{"compound": "Bi2CrO6", "space_group": "I-42m, #121", "method": "r²SCAN+rVV10", "crystallographic density Dx [g/cc]": 7.12, "energy of cohesion [eV/atom]": 4.43}
{"compound": "LaAuSn", "space_group": "P63mc, #186", "method": "r²SCAN", "crystallographic density Dx [g/cc]": 9.53, "energy of cohesion [eV/atom]": 4.49, "density of states at the Fermi level [per eV per atom]": 0.11}
{"compound": "InGaSe2", "space_group": "R3m", "method": "HSE", "computed Eg (direct) [eV]": 1.27}
{"compound": "aluminum antimonate", "space_group": "P21/c, #14", "method": "GGA-PBE", "crystallographic density Dx [g/cc]": 5.52, "energy relative to competing phases [meV atom⁻¹]": 8, "energy of cohesion [eV/atom]": 5.13}
{"compound": "zinc-blende cadmium selenide", "space_group": "F-43m, #216", "system": "biaxially strained by +1.6% in the (001) plane", "method": "GGA-PBEsol", "mean atomic volume [Å^3/atom]": 28.5, "expt.": "unstrained CdSe (P63mc): volume 28.05 Å³/atom (diffraction)"}
{"compound": "YScSb2", "space_group": "P4/mmm, #123", "method": "r²SCAN", "phonon-limited resistivity at 300 K along the most conductive direction (r2SCAN) [μΩ-cm]": 22.28, "ratio of the largest to the smallest principal resistivity calculated with r2SCAN": 1.22, "ρph(77 K) from Ziman's formula with r2SCAN [μΩ-cm]": 3.86, "temperature coefficient of the phonon-limited resistivity at 300 K in r2SCAN [% per K]": 0.36, "electron transport lifetime τtr at 300 K (Drude model, r2SCAN) [fs]": 41.4, "intraband plasma energy at the r2SCAN level [eV]": 2.16}
{"compound": "WMo3", "space_group": "P2/m, #10", "method": "r²SCAN", "bulk modulus [GPa]": 284}
{"compound": "Cs2MgCdBr6", "space_group": "P-3m1", "system": "1 + 1 superlattice", "method": "PET-MAD-S 1.6+D3(BJ) (machine-learned potential)", "E_form [eV/atom]": -1.89}
{"compound": "RbO3I", "space_group": "R3m", "method": "LDA", "remark": "doubtful: it includes the strain energy of another functional's geometry", "E_form [eV/atom]": -1.22}
{"compound": "BaTiGe3O9", "space_group": "P-6c2, #188", "method": "r²SCAN+rVV10", "computed band gap [eV]": 3.74}
{"compound": "Al2CoCu", "space_group": "P4/mmm, #123", "system": "at the lattice parameters of Ti2CoCu", "method": "GGA-PBEsol", "net spin moment [μ_B/atom]": 0.12}
{"compound": "TiSnSSe3", "system": "freestanding sheet, uniaxial strain of +1% parallel to the shortest primitive vector", "method": "LDA", "work function Φ [eV]": 5.88}
{"compound": "Cs2LiCr3F12", "space_group": "R-3m, #166", "method": "r²SCAN+U", "mean atomic volume [Å^3/atom]": 15.0}
{"compound": "RbLuCdF6", "space_group": "P-3", "method": "r²SCAN", "energy relative to competing phases [meV atom⁻¹]": 41}
{"compound": "LaH2S2Cl", "space_group": "P21/m, #11", "method": "r²SCAN", "E_form [eV/atom]": -1.43}
{"compound": "CaMg2As2", "space_group": "P-3m1", "system": "-0.75% biaxial strain in the (0001) plane", "method": "GGA-PBEsol", "lowest ω_opt(Γ) (< 0 if imaginary) [cm⁻¹]": 111.9, "Tr(κL)/3 at 300 K [W m-1 K-1]": 5.969, "κL (⊥ c, 300 K) [W m-1 K-1]": 6.188, "lattice thermal conductivity in the c direction at 300 K [W m-1 K-1]": 5.530, "orientation-averaged phonon thermal conductivity at 300 K for isotopically pure material [W m-1 K-1]": 6.034}